cubic CdS in F-43m, No. 216 (+6.75% shear strain between [001] and [110]) was studied in LDA, where its theoretical lowest direct bandgap equals 0.701 eV. In experiments on unstrained CdS (zincblende, F-43m), the band gap is 2.4 eV (300 K, direct).
wurtz-stannite Ag2CdSiS4 (+2.4% shear strain between [010] and [100]) was studied in HSE06, where its theoretical lowest direct bandgap equals 2.208 eV, its ΔE vs. the undeformed cell equals 0.651 meV/atom and its shear stress σs equals 0.383 GPa. As measured, unstrained Ag2CdSiS4 (Pmn21) has a band gap of 2.56 eV (powder, diffuse reflectance).
Within PBEsol, Ti3Pt3Ge2Si in Imm2 (+1.6% biaxial strain in the (001) plane, other dimensions held) is found to have a theoretical lowest direct bandgap of 1.046 eV.
The (010) surface of monoclinic Ba6PtS5 in C2/m, No. 12 (13.4 Å film) was studied in r²SCAN+rVV10, where its theoretical lowest direct bandgap equals 2.182 eV.
Within HSE12s, ε-InSe (+3.6% uniaxial strain along [11-20], other dimensions held) is found to have a theoretical lowest direct bandgap of 0.969 eV. As measured, unstrained InSe (P-6m2) has a band gap of 1.31 eV (4 K, near-band-edge photoluminescence peak).
Within PBEsol, orthorhombic In5GaP5As in Pmm2, No. 25 is found to have a theoretical lowest direct bandgap of 0.438 eV.
rhombohedral Mg2Pb2SnS5 in R3m, No. 160 (-1.2% uniaxial strain along [0001]) was studied in HISS, where its theoretical lowest direct bandgap equals 1.359 eV, its ΔE vs. the undeformed cell equals 0.859 meV/atom and its uniaxial normal stress (compression negative) equals -1.015 GPa.
tetragonal GaAsS4 in I-4, No. 82 (at 1.5 GPa) was studied in r²SCAN0, where its theoretical lowest direct bandgap equals 4.163 eV.
hexagonal NaAuF2 in P63/mmc, No. 194 (on the lattice of NaAgF2) was studied in HSE06, where its theoretical lowest direct bandgap equals 1.968 eV and its median optical transition energy equals 8.307 eV.
monoclinic Ag2CdGeTe2Se2 in C2, No. 5 (-0.75% biaxial strain in the (100) plane) was studied in evGW0@r²SCAN, where its theoretical lowest direct bandgap equals 0.607 eV.
Within HSE12, monoclinic C8H18N2O4 in C2/m, No. 12 is found to have a theoretical lowest direct bandgap of 7.452 eV.
orthorhombic Sc2S2Te in Immm, No. 71 was studied in HSE06, where its theoretical lowest direct bandgap equals 2.204 eV.